Simulation summary

| compound | symmetry | case | functional | remark | result | expt. |
|---|---|---|---|---|---|---|
| CsRbCu2Cl6 | P2/c | - | r2SCAN+rVV10 | - | ΔEf -1.45 eV atom⁻¹ | - |
| gold | Fm-3m | substitutional Ag impurity (Ag_{Au}), 1 in 27 | MACE-MPA-0 (machine-learned potential) | - | substitution energy E_sub -0.17 eV | - |
| YNMO | P21/c | - | r2SCAN+U+rVV10 | - | ΔEf -2.88 eV atom⁻¹ | - |
| MgZnSe2 | P3m1 | - | PET-MAD-S 1.6 (machine-learned potential) | - | wavenumber of the lowest-lying optical phonon at the Brillouin zone centre (negative if imaginary) 56.41 1/cm | - |
| CaPb2OsO6 | P21/c | - | DFT (r2SCAN) | - | highest magnetic moment on any atom 0.96 μ_B; magnetization 0.17 T; magnitude of the spin polarisation P at the Fermi energy 100 %; lowest energy among non-FM spin configurations, referenced to FM 30 meV per magnetic atom | - |
| Dy3BiGe3S12 | R3c | - | DFT (r2SCAN) | 4f moments left out | net magnetic moment μ 0.00 Bohr magnetons per atom | - |
| KLaPdO3 | C2/m | - | DFT (r2SCAN) | - | volume per atom 16.0 Å³/atom | volume = 15.97 Å³/atom (294 K, diffraction) |
| BaNd2ZnO5 | I4/mcm | - | DFT (r2SCAN) | - | crystallographic density Dx 7.16 g/cm³; energy relative to the most stable decomposition products -24 meV atom⁻¹ | - |